DFT results

[VASP (PBE-D3)] SiO2 ferrierite (270 K, 1 bar), Kr, single gas: diffusion barrier = 3.39 RT, log10 of the Henry adsorption constant in mmol/(g bar) = 1.69
[optB86b-vdW] monoclinic cesium tetrachlorogallate (P21/m): average volume per atom = 30.8 Å³ per atom [observed: CsGaCl4 (Pnma): volume 32.73 Å³/atom (diffraction)]
[DFT-r2SCAN] HfMnCo (Imma): total magnetic moment per atom = 1.18 μB per atom
[DFT-r2SCAN] TiTaMoAl5 (P4/mmm): average volume per atom = 15.7 Å³ per atom